crystal, symmetry, method, remark, result, observed
orthorhombic Sc₂TiNb₃Mo₃Ga₃, Cmm2, PBEsol, doubtful: it relaxed to a cell whose proportions differ from the given one's by over 8%, "longitudinal acoustic velocity (polycrystalline average) 5.407 km s⁻¹; speed of sound (shear waves, polycrystal) 2.727 km s⁻¹; ΘD (elastic) 357.1 K", -
orthorhombic PtS₂, Cmmm, r2SCAN+rVV10, -, V/N 20 Å^3/atom, PtS2 (P-3m1): volume 18.26 Å³/atom (diffraction)